DFT results

DFT (r2SCAN) run on Tl2PdI2Cl4 (C2/m) finished: r2SCAN gap without the coupling = 0.60 eV
DFT (r2SCAN) run on KSb2 (C2/m) finished: r2SCAN gap without the coupling = 0.50 eV
DFT (r2SCAN) run on C₁₅H₁₀N₂O₂S (Cc, #9) finished: r2SCAN gap without the coupling = 3.02 eV
DFT (r2SCAN) run on Li₂O₃Ta (Fddd, #70) finished: r2SCAN gap without the coupling = 0.75 eV
DFT (r2SCAN) run on C₁₃H₁₄AgClN₂O₄S₂ (P-1, #2) finished: r2SCAN gap without the coupling = 2.70 eV
DFT (r2SCAN) run on AgCl₄NaPb (Imma, #74) finished: r2SCAN gap without the coupling = 3.51 eV
DFT (r2SCAN) run on antimony telluride (P-3m1, #164) finished: r2SCAN gap without the coupling = 0.37 eV [experiment: Sb2Te3 (phase not stated): band gap 0.3 eV (approximate value, p-type)]
DFT (r2SCAN) run on Zn(OH)2 (P212121) finished: r2SCAN gap without the coupling = 3.43 eV
DFT (r2SCAN) run on Bi₂Cs₂Rb₂Zn (R-3m, #166) finished: r2SCAN gap without the coupling = 0.79 eV
DFT (r2SCAN) run on O₅PaSiTl (C2/c, #15) finished: r2SCAN gap without the coupling = 2.76 eV
DFT (r2SCAN) run on F₄PdSr (I4/mcm, #140) finished: r2SCAN gap without the coupling = 1.68 eV
DFT (r2SCAN) run on CsGaCr2O8 (P-3m1) finished: r2SCAN gap without the coupling = 2.80 eV
DFT (r2SCAN) run on C₁₁H₉N₅OS (P-1, #2) finished: r2SCAN gap without the coupling = 3.48 eV
DFT (r2SCAN) run on AsSe₄Tl₃ (Pnma, #62) finished: r2SCAN gap without the coupling = 0.95 eV
DFT (r2SCAN) run on Br₂LaS₂Sb (P2₁/c, #14) finished: r2SCAN gap without the coupling = 2.47 eV
DFT (r2SCAN) run on lithium tartrate (Cc, #9) finished: r2SCAN gap without the coupling = 4.94 eV
DFT (r2SCAN) run on C₁₄H₁₉NO₄ (P-1, #2) finished: r2SCAN gap without the coupling = 3.73 eV
DFT (r2SCAN) run on C₃₀H₄₀S₈ (P-1, #2) finished: r2SCAN gap without the coupling = 1.78 eV
DFT (r2SCAN) run on KLiThS3 (Cmcm) finished: r2SCAN gap without the coupling = 3.24 eV
DFT (r2SCAN) run on BiS₄Tl₂Y (P2/m, #10) finished: r2SCAN gap without the coupling = 1.05 eV
DFT (r2SCAN) run on sodium plumbite (Pbcn, #60) finished: r2SCAN gap without the coupling = 2.83 eV
DFT (r2SCAN) run on AgS₄SiY (P2₁/m, #11) finished: r2SCAN gap without the coupling = 2.27 eV [experiment: AgS4SiY (P21/c): band gap 3.18 eV]
DFT (r2SCAN) run on F₇Hg₃K (C2/m, #12) finished: r2SCAN gap without the coupling = 1.66 eV
DFT (r2SCAN) run on AuFrMgS₂ (Cmme, #67) finished: r2SCAN gap without the coupling = 2.45 eV